Simulation summary

vdW-DF-cx run on Ta3SeS8 [P2_1/m] finished: average volume per atom = 18.2 Å³ per atom
r²SCAN run on Y3Co4Ge13 [Pm-3n] finished: average volume per atom = 16.6 Å³ per atom
r²SCAN+rVV10 run on Cd3PbCl8 [R-3m] finished: average volume per atom = 26.2 Å³ per atom
r²SCAN run on Ba2Cu2O5 [Pna21] finished: average volume per atom = 16.9 Å³ per atom
r²SCAN+U run on TiBeBO4 [Aea2] finished: average volume per atom = 9.0 Å³ per atom
r²SCAN+U run on Co2Fe3TiP6O24 [R3] finished: average volume per atom = 11.9 Å³ per atom
optPBE-vdW run on Li2TeS4 [I-42m] finished: average volume per atom = 25.3 Å³ per atom
r²SCAN run on SnIn2CdAs4 [I-42m] finished: average volume per atom = 28.5 Å³ per atom
r²SCAN+rVV10 run on CdF2·H2O [Cmc21] finished: average volume per atom = 9.0 Å³ per atom
GGA-PBEsol run on Al4Ag3CuCo2 [Amm2] finished: average volume per atom = 14.5 Å³ per atom
r²SCAN run on VNi5Ga4 [P4/mmm] finished: average volume per atom = 12.0 Å³ per atom
r²SCAN run on VNi6Pt5 [Immm] finished: average volume per atom = 12.8 Å³ per atom
r²SCAN+U run on Fe0.25Ga1.75O3 [R-3c], random alloy finished: average volume per atom = 9.7 Å³ per atom
GGA-PBEsol run on MoV2CrN4 [P3m1], P3m1 order with 4% unlike pairs finished: average volume per atom = 8.6 Å³ per atom
r²SCAN+rVV10 run on InSiPS [P1] finished: average volume per atom = 22.8 Å³ per atom
revPBE run on Rb2AgVS4 [Fddd] finished: average volume per atom = 32.3 Å³ per atom; vs lab value: volume = 28.16 Å³/atom (diffraction)
r²SCAN run on CsGdS2O8 [P-3] finished: average volume per atom = 18.1 Å³ per atom
r²SCAN+D4 run on C3H12GaN [R3m], at 4 GPa finished: average volume per atom = 7.5 Å³ per atom; vs lab value: C3H12GaN (R3m) at ambient pressure: volume = 9.78 Å³/atom (150 K, diffraction)
r²SCAN run on VLaSrO4 [Fmm2] finished: average volume per atom = 13.4 Å³ per atom
r²SCAN run on Mn12Y11C18 [I-43m] finished: average volume per atom = 13.1 Å³ per atom
r²SCAN run on PaCe2O6 [P-3m1] finished: average volume per atom = 13.7 Å³ per atom
r²SCAN+U run on PuGeF7 [P2_1] finished: average volume per atom = 14.5 Å³ per atom
TM run on Ni5GeSn [P4/mmm] finished: average volume per atom = 12.8 Å³ per atom
r²SCAN+rVV10 run on BeAu5VSb3 [P4/m] finished: average volume per atom = 18.6 Å³ per atom
PET-MAD-S 1.6 (machine-learned potential) run on SrCu2Sn [R-3m] finished: average volume per atom = 22.9 Å³ per atom
r²SCAN+D3(BJ) run on PtMo3S7Te [Pm], +1.2% uniaxial strain along [100] finished: average volume per atom = 19.9 Å³ per atom
r²SCAN run on RbCaVO4 [P21/m] finished: average volume per atom = 17.5 Å³ per atom
r²SCAN+rVV10 run on LuSb3O9 [P2_1/m] finished: average volume per atom = 12.0 Å³ per atom
GGA-PBEsol run on InLi2RbCl6 [R-3] finished: average volume per atom = 27.3 Å³ per atom
r²SCAN run on FeB-type CuYb finished: average volume per atom = 21.5 Å³ per atom; vs lab value: volume = 23.21 Å³/atom (diffraction)
r²SCAN+rVV10 run on Co2Mn3SiO12H2 [Pm] finished: average volume per atom = 8.0 Å³ per atom
MS-PBEl run on Mn3Nb2Sc [P4/mmm] (remark: doubtful: it relaxed to a cell whose proportions differ from the given one's by over 8%) finished: average volume per atom = 16.0 Å³ per atom